Calculated properties

Tl2WBr6 in Fm-3m / PBEsol (remark: without LO-TO splitting) / highest Γ-point phonon frequency 222 cm-1
Sn3SeS5 in R3, under uniaxial strain of -1.5% in the [11-20] direction / r2SCAN+D3(BJ) (remark: without LO-TO splitting) / highest Γ-point phonon frequency 340 cm-1
In2SrBa2O6 in I4/mmm / r²SCAN (remark: without LO-TO splitting) / highest Γ-point phonon frequency 567 cm-1
Ba2BO3Br in P-3m1 / r²SCAN (remark: without LO-TO splitting) / highest Γ-point phonon frequency 1208 cm-1
lithium indium diselenide (LiInSe2) in P-4m2 / PBEsol (remark: without LO-TO splitting) / highest Γ-point phonon frequency 354 cm-1
CuLi5O4 in C2/m / HSE06 (remark: without LO-TO splitting) / highest Γ-point phonon frequency 652 cm-1
In3P2As in I-4m2 / PBEsol (remark: without LO-TO splitting) / highest Γ-point phonon frequency 315 cm-1
Zn3CdSe3Te in R3m / r²SCAN (remark: without LO-TO splitting) / highest Γ-point phonon frequency 234 cm-1
La3AlC in Pm-3m / r²SCAN (remark: has imaginary modes; without LO-TO splitting) / highest Γ-point phonon frequency 137 cm-1
CsRbMgPb in Ama2 / PET-MAD-S 1.6 (machine-learned potential) (remark: without LO-TO splitting) / highest Γ-point phonon frequency 276 cm-1
Zr2Sn in I4/mcm / MACE-MPA-0 (machine-learned potential) (remark: without LO-TO splitting) / highest Γ-point phonon frequency 172 cm-1
Sr2YAgTe4 in P2/m / SevenNet-l3i5 (machine-learned potential) (remark: without LO-TO splitting) / highest Γ-point phonon frequency 143 cm-1
PdKCsCl4 in Pmmm, biaxially strained by +3% in the (001) plane / PBEsol (remark: without LO-TO splitting) / highest Γ-point phonon frequency 330 cm-1
MgPbSe2 in P4/mmm / MACE-MPA-0 (machine-learned potential) (remark: without LO-TO splitting) / highest Γ-point phonon frequency 198 cm-1
ScSr2O3Cl in P4/nmm, under uniaxial strain of -3% in the [110] direction / r²SCAN (remark: without LO-TO splitting) / highest Γ-point phonon frequency 652 cm-1
InZnNO in Pmc2_1 / PBEsol+U+D4 (remark: without LO-TO splitting) / highest Γ-point phonon frequency 581 cm-1
NaGaPbO4 in I-4 / MACE-MPA-0 (machine-learned potential) (remark: without LO-TO splitting) / highest Γ-point phonon frequency 634 cm-1
CuAu2SiTe4 in I-4 / PBEsol (remark: without LO-TO splitting) / highest Γ-point phonon frequency 319 cm-1
Bi2K2RbCs3 in P3m1 / r2SCAN+rVV10 (remark: without LO-TO splitting) / highest Γ-point phonon frequency 113 cm-1
stannite HgCu2GeS4 in I-42m / r²SCAN (remark: without LO-TO splitting) / highest Γ-point phonon frequency 373 cm-1
yttrium scandate (YScO3) in Imma / r²SCAN (remark: without LO-TO splitting) / highest Γ-point phonon frequency 704 cm-1
orthorhombic samarium manganite / r2SCAN+U (remark: without LO-TO splitting) / highest Γ-point phonon frequency 616 cm-1; vs experiment: highest zone-centre phonon 606.6 cm⁻¹ (polarized micro-Raman at room temperature)
MgZn3Zr4Rh4 in I4mm, -1.6% uniaxial strain along [001] / PBEsol (remark: without LO-TO splitting) / highest Γ-point phonon frequency 326 cm-1
AlGaNi2Mn2Ti2 in P-4m2 / PBEsol (remark: without LO-TO splitting) / highest Γ-point phonon frequency 370 cm-1